First-principles data

| Compound | Space group | observed | Theory | Result |
|---|---|---|---|---|
| rutile tin dioxide (SnO2) | P4$_{2}$/mnm, #136 | linear thermal expansion coefficient 4 10⁻⁶/K (298 to 623 K), linear thermal expansion coefficient 4 10⁻⁶/K (in the basal plane, 295 K), linear thermal expansion coefficient 3.7 10⁻⁶/K (rutile, along c), Grüneisen parameter 0.88, heat capacity 52.59 J/(mol K) (298.15 K, evaluated compilation) | PBEsol | lowest q = 0 optical phonon frequency ν$_{opt}$ (minus sign if imaginary) 103.0 cm-1; average linear thermal expansion coefficient at 300 K 3.443 ppm/K; linear thermal expansion coefficient perpendicular to the c axis at 300 K 3.143 ppm/K; linear thermal expansion coefficient parallel to the c axis at 300 K 4.042 ppm/K; average Grüneisen parameter at 300 K 0.752; isobaric heat capacity C$_{p}$ at T = 300 K 56.61 J/(mol K) |
| half-Heusler MgCuSb | - | - | PBEsol | lowest q = 0 optical phonon frequency ν$_{opt}$ (minus sign if imaginary) 165.5 cm-1; average linear thermal expansion coefficient at 300 K 15.74 ppm/K; average Grüneisen parameter at 300 K 1.752; isobaric heat capacity C$_{p}$ at T = 300 K 72.96 J/(mol K); entropy at 298.15 K 103.02 J/(mol K) |
| MoAl5 | P6322 | - | PET-OMAD-S (machine-learned potential) | lowest q = 0 optical phonon frequency ν$_{opt}$ (minus sign if imaginary) 143.8 cm-1; average linear thermal expansion coefficient at 300 K 10.49 ppm/K; linear thermal expansion coefficient perpendicular to the c axis at 300 K 10.61 ppm/K; linear thermal expansion coefficient parallel to the c axis at 300 K 10.24 ppm/K; average Grüneisen parameter at 300 K 1.649; isobaric heat capacity C$_{p}$ at T = 300 K 133.98 J/(mol K) |
| RhCuAl2 | P4/mmm | - | PBEsol | lowest q = 0 optical phonon frequency ν$_{opt}$ (minus sign if imaginary) 134.7 cm-1; average linear thermal expansion coefficient at 300 K 12.43 ppm/K; average Grüneisen parameter at 300 K 2.134; isobaric heat capacity C$_{p}$ at T = 300 K 93.44 J/(mol K); entropy at 298.15 K 113.20 J/(mol K) |